cubic diamond (C): theory against experiment

### TO phonon
| source | value | notes |
|---|---|---|
| lab | 1332 cm⁻¹ | diamond, 12C isotope, Raman |
| lab | 39.9 THz, or 1331 cm⁻¹ | diamond, degenerate LO-TO mode |
| lab | 1332.5 cm⁻¹ | diamond, single crystal, natural diamond, Raman spectroscopy |
| lab | 1333 cm⁻¹ | diamond, single crystal, Raman spectroscopy |
| rVV10 | 1283 cm⁻¹ | calculated |
| DFT-LDA | 1323 cm⁻¹ | calculated |
| PBE0 | 1375 cm⁻¹ | calculated |
| optB86b-vdW | 1295 cm⁻¹ | calculated |
| HSE06 hybrid DFT | 1372 cm⁻¹ | calculated |
| OFR2 | 1298 cm⁻¹ | calculated |
| PET-OMAD, harmonic, on a structure that the potential relaxed and DFT didn't | 1279 cm⁻¹ | calculated |
| r2SCAN+D3 | 1332 cm⁻¹ | calculated |
| SCAN | 1343 cm⁻¹ | calculated |
| DFT (PBE) | 1290 cm⁻¹ | calculated |
| B3LYP | 1339 cm⁻¹ | calculated |
| DFT (PBEsol) | 1306 cm⁻¹ | calculated |
| r2SCAN meta-GGA | 1324 cm⁻¹ | calculated |
| LAK | 1342 cm⁻¹ | calculated |

### Transverse speed of sound
| source | value | notes |
|---|---|---|
| lab | 12.3 km/s | diamond, derived from measured elastic constants |
| Tersoff (force field) | 12.75 km/s | calculated |
| r2SCAN+rVV10 | 12.46 km/s | calculated |
| PET-OMAD-S (machine-learned potential) | 11.51 km/s | calculated |
| rVV10 | 12.15 km/s | calculated |
| MEAM (force field) | 9.064 km/s | calculated |
| DFT-LDA | 12.27 km/s | calculated |
| DFT (PBE) | 12.18 km/s | calculated |
| r2SCAN meta-GGA | 12.46 km/s | calculated |
| vdW-DF2 | 11.88 km/s | calculated |
| GFN1-xTB (tight binding) | 11.91 km/s | calculated |
| DFT (PBEsol) | 12.19 km/s | calculated |
| rev-vdW-DF2 | 12.15 km/s | calculated |
| PET-OMat-S (machine-learned potential) | 11.88 km/s | calculated |
| SevenNet-l3i5 (machine-learned potential) | 10.42 km/s | calculated |

### Pressure slope of the gap
| source | value | notes |
|---|---|---|
| lab | 5 meV/GPa | diamond, indirect gap |
| r2SCAN meta-GGA | 5.2 meV/GPa | calculated |

### Heat capacity at 300 K
| source | value | notes |
|---|---|---|
| lab | 6.113 J/(mol K) | heat capacity, diamond, 298 K |
| DFT (PBE) | 6.383 J/(K mol C) | calculated |
| DFT-LDA | 6.118 J/(K mol C) | calculated |
| r2SCAN meta-GGA | 6.1 J/(K mol C) | calculated |
| PET-OMAD-S (machine-learned potential) | 6.535 J/(K mol C) | calculated |
| DFT (PBEsol) | 6.296 J/(K mol C) | calculated |

### Direct gap
| source | value | notes |
|---|---|---|
| lab | 7.3 eV | smallest direct gap, ultraviolet reflectance with Kramers-Kronig analysis |
| lab | 7.0 eV | smallest direct gap, diamond, approximate, optical spectrum threshold |
| lab | 7.5 eV | smallest direct gap, diamond, approximate |
| GW (G₀W₀@HSE06) | 7.82 eV | calculated |
| GW (G₀W₀@r2SCAN) | 7.60 eV | calculated |
| GW (G₀W₀@PBEsol) | 7.34 eV | calculated |
| DFT-LDA | 5.62 eV | calculated |
| mBJ | 6.63 eV | calculated |
| HSE06 hybrid DFT | 7.01 eV | calculated |
| r2SCAN meta-GGA | 5.86 eV | calculated |
| DD-r2SCANH, on the r2SCAN structure | 7.24 eV | calculated |
| PBE0 | 7.75 eV | calculated |
| GW (G₀W₀@LDA) | 7.37 eV | calculated |
| HSE06 with spin-orbit coupling, on the r2SCAN structure | 6.98 eV | calculated |
| SCC-DFTB (tight binding) | 6.93 eV | calculated |
| DFT (PBE) | 5.59 eV | calculated |
| r2SCAN+SOC | 5.88 eV | calculated |

### C11
| source | value | notes |
|---|---|---|
| lab | 1040 GPa | diamond |
| lab | 1076 GPa | diamond, single crystal, 298 K, adiabatic |
| lab | 1076.4 GPa | cubic, 298 K |
| lab | 1077 GPa | diamond, single crystal, 298 K |
| r2SCAN+rVV10 | 1113 GPa | calculated |
| revTPSS | 1052 GPa | calculated |
| HSE06 hybrid DFT | 1137 GPa | calculated |
| DFT (PBE) | 1052 GPa | calculated |
| PBE0 | 1139 GPa | calculated |
| r2SCAN meta-GGA | 1112 GPa | calculated |
| DFT (PBEsol) | 1069 GPa | calculated |
| OFR2 | 1046 GPa | calculated |
| r2SCANh | 1137 GPa | calculated |
| BLYP | 1024 GPa | calculated |
| optB86b-vdW | 1046 GPa | calculated |
| RPBE | 1027 GPa | calculated |
| vdW-DF-cx | 1053 GPa | calculated |
| DFT-LDA | 1105 GPa | calculated |